First-principles data

Q: What does GLLB-SC give for wurtzite cadmium sulfide?
A: The calculated minimum direct band gap is 2.463 eV.
Experimentally, it has a band gap of 2.5 eV (wurtzite, bulk).

Q: What does hybrid DFT (HSE06) give for raspite (PbWO4) (space group P21/c) (-0.5% uniaxial strain along [100])?
A: The calculated minimum direct band gap is 3.607 eV.
As measured, unstrained PbWO4 (P21/c) has an optical gap of 3.75 eV (6 K, exciton band from reflectance with Kramers-Kronig analysis).

Q: What does DFT-PBE give for MgZnSe2 (space group R-3m) (biaxial ε∥ = -1%, (0001) plane)?
A: The calculated minimum direct band gap is 0.624 eV.

Task: estimate the HSE06@PBE result for antifluorite potassium selenide (space group Fm-3m) (constrained to the K2S lattice).
Answer: calculated minimum direct band gap 3.539 eV

Task: estimate the SCAN result for Si2GeSn (space group P-4m2) (uniaxial strain ε = -2% along [001]).
Answer: calculated minimum direct band gap 0.415 eV

Q: What does rev-vdW-DF2 give for SnO (tin monoxide) (space group Pmn21) ([001]–[100] shear strain: +1.8%)?
A: The calculated minimum direct band gap is 2.195 eV.
As measured, unstrained SnO (P4/nmm) has a smallest direct gap of 2.27 eV.

Q: What does HSE06@PBE give for MgO (magnesium oxide) (space group Fm-3m) ([001]–[110] shear strain: +1.5%)?
A: The calculated minimum direct band gap is 6.410 eV.
Measurements on unstrained MgO (magnesia, Fm-3m) find a band gap of 7.8 eV.

Q: What does DFT-PBEsol give for K2CaF4 (space group I4/mmm)?
A: The calculated minimum direct band gap is 5.983 eV.

Task: estimate the DFT-PBE result for rhombohedral germanium telluride (biaxial ε∥ = +0.8%, (0001) plane).
Answer: calculated minimum direct band gap 0.766 eV

Task: estimate the DFT-PBEsol result for AlLaFe2O6 (space group R3).
Answer: calculated minimum direct band gap 0.594 eV

Q: What does PBE0@PBE give for CaMg2Sb2 (space group P-3m1) (-0.5% biaxial strain in the (0001) plane)?
A: The calculated minimum direct band gap is 2.742 eV.

Q: What does HSE06@PBE give for SnSi5(100) surface (space group I-4m2) (4.0 Å film with H-terminated surfaces)?
A: The calculated minimum direct band gap is 2.235 eV.

Task: estimate the DFT (LDA) result for Ga3P2Sb (space group Imm2).
Answer: calculated minimum direct band gap 0.236 eV
In experiments on Ga3P2Sb (alloy, F-43m), the band gap is 1.7 eV (film, spectroscopic ellipsometry).

Task: estimate the GFN1-xTB (tight binding) result for AlB5As6 (space group Pm).
Answer: calculated minimum direct band gap 0.264 eV

Task: estimate the GW (G0W0@PBE) result for Ga2AlAs3 (space group Imm2).
Answer: calculated minimum direct band gap 1.711 eV

Q: What does HSE06@PBE give for NaYSe2 (space group R-3m) (biaxial ε∥ = -2.4%, (0001) plane)?
A: The calculated minimum direct band gap is 3.558 eV.